Simulation summary

crystal & symmetry & system & experiment & method & remark & top zone-centre optical mode [1/cm] \\
\hline
C3Si7 & R3m & - & - & PBEsol & without LO-TO splitting & 886 \\
Y3LuCo4 & Cm, monoclinic & under 2.5 GPa pressure & - & r²SCAN & without LO-TO splitting & 278 \\
Sn3TeS3Se2 & Cm, monoclinic & - & - & rVV10 & without LO-TO splitting & 273 \\
CoV2F9 & C2, monoclinic & - & - & r2SCAN+U & has imaginary modes; without LO-TO splitting & 706 \\
FeSn(BO3)2 & P-1, triclinic & - & - & r2SCAN+U & without LO-TO splitting & 1246 \\
CaSn2O3 & Pnma, orthorhombic & - & - & r2SCAN+rVV10 & without LO-TO splitting & 661 \\
BaSr2Tl3S3Cl3 & Cm, monoclinic & - & - & r²SCAN & without LO-TO splitting & 221 \\
krypton & Pm-3n, cubic & - & - & rVV10 & without LO-TO splitting & 94 \\
V8Rh & I4/mmm, tetragonal & +1.2% axial strain in the [001] direction & - & r²SCAN & without LO-TO splitting & 329 \\
Zn3CdO2S2 & C2, monoclinic & - & - & r²SCAN & without LO-TO splitting & 474 \\
AgRu7 & P4/mmm, tetragonal & - & - & HSE12 & without LO-TO splitting & 252 \\
K2Li2PtO4 & C2/m, monoclinic & +1% [001] uniaxial strain, lateral dimensions fixed & - & HSE06 & without LO-TO splitting & 709 \\
NaHg2GaSe3S & Cm, monoclinic & - & - & PET-OMat-S (machine-learned potential) & without LO-TO splitting & 312 \\
SrAuP & P63/mmc, hexagonal & - & - & PBEsol & without LO-TO splitting & 230 \\
wurtzite AlAs & P63mc & at 2 GPa & AlAs (zinc blende, F-43m) at ambient pressure: highest zone-centre phonon = 363 cm⁻¹ (Raman) & r²SCAN & without LO-TO splitting & 377 \\
bismuth oxyselenide & I4/mmm, tetragonal & sheared by +3% between the [001] and [110] axes & - & r²SCAN & without LO-TO splitting & 435 \\